Ag2MgGeTe4 (I-4); DFT-r2SCAN; total magnetic moment per atom: 0.0 μB/atom
Ir3Zn2 (R-3m); DFT-r2SCAN; ε_2^inter(3 eV): 17; ε_2^inter(5 eV): 6.8
ScAlB4 (Pbam); DFT-r2SCAN; mean Bader effective charge Q_B of Sc: 1.64 e; mean Bader effective charge Q_B of Al: 2.28 e; mean Bader effective charge Q_B of B: -0.98 e
lanthanum niobate (I4_1/a), (001) biaxial strain, ε_∥ = +1.6%, ε_⊥ = 0; HISS; computed direct gap E_g,dir: 6.727 eV; E(ε) − E(0): 7.096 meV per atom; average in-plane stress (tensile positive): 4.878 GPa [experiment: unstrained LaNbO4 (monoclinic fergusonite, C2/c): band gap 4.35 eV (powder, UV-vis diffuse reflectance)]
zinc hexafluorogermanate (Fm-3m); DFT-r2SCAN; r²SCAN bandgap excluding SOC: 5.18 eV
Y2Zn15Ga2 (R-3m); DFT-r2SCAN; compression modulus: 93 GPa
MgRuGe2O6 (C2/m); MVS; DOS within ~0.2 eV of E_F: 0.106 states/eV per atom
CrTiTaO6 (P42nm); r²SCAN+U; ΔE to next VB (same spin): 0.00 eV
Y2MnO2Se2 (P-4m2); DFT-r2SCAN (remark: without LO-TO splitting); highest-frequency Γ mode without LO–TO splitting: 537 cm⁻¹
Hf5Sn3S (P6_3/mcm); DFT-r2SCAN; ρλ product along the least favorable axis: 44.0 ×10⁻¹⁶ Ω m²
Pb2BiF11 (Ibam); DFT-r2SCAN; closest Pb–F contact distance: 2.10 Å; closest Bi–F contact distance: 2.34 Å
film of MgTe2O5 (001) [Pbcn] on GeO2 (100) [P4_2/mnm]; r²SCAN+rVV10; work of separation (WoS): 0.22 J/m2; shortest nearest-neighbor distance across the interface: 2.82 Å; dipole-induced potential shift at the interface: -0.68 eV